Compound & Symmetry & Method & Result & expt. \\
\hline
Co2MnSn & Fm-3m & B3LYP & local spin moment on Co 1.68 Bohr magnetons; local spin moment on Mn 3.97 Bohr magnetons & ordered moment 0.75 μB (L2_1, for Co), ordered moment 3.6 μB (L2_1, for Mn) \\
full-Heusler Co$_{2}$FeGe & - & DFT (PBEsol) & local spin moment on Co 1.34 Bohr magnetons; local spin moment on Fe 2.76 Bohr magnetons & ordered moment 2.56 μB (for Fe, 5 K, powder neutron diffraction) \\